Simulation summary

Calculations on IrFe$_{3}$Ti$_{4}$ (Im-3m) with DFT (r2SCAN) yield a crystallographic density D$_{x}$ of 8.24 g cm⁻³, a decomposition energy ΔE$_{d}$ (compound minus competing phases) of 8 meV per atom, an E$_{coh}$ per atom of 5.42 eV atom⁻¹ and a Fermi-level density of states of 0.68 per eV per atom.

Calculations on PdAuInSb (P3m1) with DFT (PBEsol) yield a Debye temperature from elastic wave velocities of 203.2 K.

With DFT (r2SCAN), we obtain for CoNb (Pm-3m) a ΔH$_{f}$ of -0.13 eV atom⁻¹.

Calculations on Mo$_{2}$TaTi (P4mm) with EAM (force field) yield a bulk modulus of 199 GPa.

Calculations on InGaN$_{2}$ (P-4m2) with PET-OMAD-S (machine-learned potential) yield a V/N of 13.3 Å³ per atom.

Calculations on AlCaLiN$_{2}$ (P2$_{1}$/c) with DFT (r2SCAN) yield a static dielectric constant ε$_{0}$ of 13.2.

Calculations on NbSr$_{2}$O$_{3}$N (Cc) with r2SCAN+rVV10 yield a net magnetization of 0.00 μB/atom.

With GW (G₀W₀@PBE), we obtain for NiHfSi (F-43m) a calculated smallest valence-to-conduction band gap at the same k-point of 1.932 eV.

In experiments on Al0.5In0.5P (alloy, F-43m), the smallest direct gap is 2.61 eV (film, 6e+17 carriers per cm³, p-type cladding layer in laser structure, photoreflectance). With PBE0@PBE, we obtain for AlInP$_{2}$ (P3m1) a calculated bandgap of 2.81 eV.

Calculations on V$_{2}$NbB$_{6}$ (R-3m) with DFT (PBEsol) yield an electronic density of states near the Fermi level (within about 0.4 eV) of 0.434 states/eV per atom, a G$_{H}$ of 234.0 GPa, a Young's modulus (Voigt–Reuss–Hill average) of 555.9 GPa, a maximum zone-centre phonon frequency ω$_{max}$ of the modelled cell of 927.0 1/cm, an enthalpy of mixing ΔH$_{mix}$ from the P6/mmm end members NbB$_{2}$ and VB$_{2}$ of 34.76 meV per atom and an isotropic Poisson ratio (VRH) of 0.188.

Calculations on PbSrCs$_{2}$F$_{6}$ (Pc) with DFT (r2SCAN) yield a net magnetization of 0.00 μB/atom.

With r2SCAN+rVV10, we obtain for TiSr$_{2}$GeO$_{6}$ (Fm-3m) a self-trapping energy of the hole polaron of 0.18 eV and a self-trapped hole level depth of 1.19 eV.

With DFT (PBEsol), we obtain for Heusler InCu$_{2}$Sc (Fm-3m) an elastic tensor component C$_{44}$ of 79.74 GPa, an isotropic Poisson ratio (VRH) of 0.300, a longitudinal wave velocity of the polycrystalline aggregate of 4.885 km/s, a v$_{t}$ (polycrystal) of 2.612 km/s and a Debye temperature from elastic wave velocities of 346.3 K.

Calculations on TiNbCo6 (P-6m2) with SevenNet-l3i5 (machine-learned potential) yield a minimum optical phonon frequency ω$_{min}$ at the Γ point (imaginary modes negative) of 80.03 1/cm.

In experiments on TiBaO3 (P4mm), the volume is 12.86 Å³/atom (diffraction). Calculations on tetragonal TiBaO$_{3}$ (P4mm) with r2SCAN+rVV10 yield a V/N of 12.8 Å³ per atom.

Calculations on TaCu$_{3}$Te$_{2}$Se$_{2}$ (Cmm2) (gap: HSE06, wavelength: 589, thickness: 500) with r2SCAN with independent particles and HSE06's gap, where absorption reaches 1 per μm (remark: by direct transitions alone, 0.73 eV above the indirect gap) yield a threshold energy hν for an absorption coefficient of 1 per micron of 2.62 eV.

With r2SCAN with spin-orbit coupling in second variation, we obtain for Fe$_{2}$CuLiTe$_{4}$ (I-42m) a r2SCAN magnetic anisotropy constant K of -0.38 MJ/m³, a MCA energy per magnetic site at the r²SCAN level of -0.259 meV and a μ$_{orb}$ of the most magnetic atom (r2SCAN) of 0.114 μB.

Measurements on BN (hexagonal layered, P63/mmc) find a smallest direct gap of 6.36 eV (film, 300 K, photocurrent excitation spectroscopy). Measurements on BN (zincblende, F-43m) find a density of 3.45 g/cm³ (experimental, not X-ray). With hybrid DFT (HSE06), we obtain for BN (R3m) a calculated minimum direct energy gap of 6.12 eV, a crystallographic density D$_{x}$ of 1.89 g cm⁻³ and a decomposition energy ΔE$_{d}$ (compound minus competing phases) of -1208 meV per atom.

Calculations on Mo$_{2}$W$_{2}$S$_{3}$Se$_{5}$ (P3m1) (+1.6% isotropic strain within the (0001) plane) with PBE+D3(BJ) yield an elastic strain energy of 7.314 meV per atom and a mean in-plane stress (negative in compression) of 3.847 GPa.

With r2SCAN+rVV10, we obtain for Mo$_{3}$KO$_{9}$ (Cm) a crystallographic density D$_{x}$ of 5.13 g cm⁻³, an E$_{coh}$ per atom of 5.50 eV atom⁻¹ and a Fermi-level density of states of 0.073 per eV per atom.

Calculations on TlPb2Bi (I-4m2) with DFT (r2SCAN) yield a crystallographic density D$_{x}$ of 10.96 g cm⁻³, an E$_{coh}$ per atom of 2.49 eV atom⁻¹ and a Fermi-level density of states of 0.47 per eV per atom.

With DFT (r2SCAN), we obtain for MoCs$_{2}$S$_{4}$ (Pnma) an ion-clamped dielectric constant (r²SCAN) of 4.01.

Calculations on CaLi$_{2}$SiSe$_{4}$ (I-4) with r2SCAN+rVV10 yield a ΔH$_{f}$ of -1.23 eV atom⁻¹.

Calculations on VNi$_{5}$O$_{8}$ (F-43m) with r2SCAN+U yield a highest magnetic moment on any atom of 1.86 μB, a magnetic polarization J of 0.41 T and an energy advantage of parallel spin alignment over the best alternative arrangement of -109 meV per magnetic atom.

Calculations on FePb$_{3}$As$_{8}$O$_{24}$ (P2/m) with r2SCAN+U yield a V/N of 12.1 Å³ per atom.

Calculations on Sc$_{2}$GeF$_{8}$ (C2/m) with r2SCAN+rVV10 yield a net magnetization of 0.00 μB/atom.

Experimentally, NaNbO2 (P63/mmc) has a volume of 11.01 Å³/atom (diffraction). Calculations on NaNbO2 (P63/mmc) with DFT (LDA) yield a V/N of 10.7 Å³ per atom.

With DFT (PBE), we obtain for VOBr$_{2}$ (Imm2) a ΔH$_{f}$ of -1.42 eV atom⁻¹.

In the lab, unstrained SrSe (NaCl type, Fm-3m) shows a band gap of 3.81 eV (single crystal, 2 K, indirect, X conduction band to Γ valence band). With GW (G₀W₀@PBE), we obtain for rock-salt SrSe (biaxially strained by +3% in the (001) plane, cell otherwise fixed) a calculated bandgap of 3.58 eV.

In experiments on undoped HfO2 (monoclinic, P21/c), the band gap is 5.8 eV. With revPBE, we obtain for the point defect Ta$_{\mathrm{Hf}}$ in baddeleyite-type HfO$_{2}$ (dopant: Ta, 25%) a calculated largest E$_{g}$ near the Fermi energy of 3.261 eV and a calculated electronic gap between occupied and empty levels of 0.000 eV.

With DFT (PBE), we obtain for NiRu$_{2}$Co (P-6m2) (using the MoRu$_{2}$Ni cell parameters) a net magnetization of 0.22 μB/atom.

Calculations on CaIn2Sn2 (Cmmm) with DFT (r2SCAN) yield a net magnetization of 0.00 μB/atom.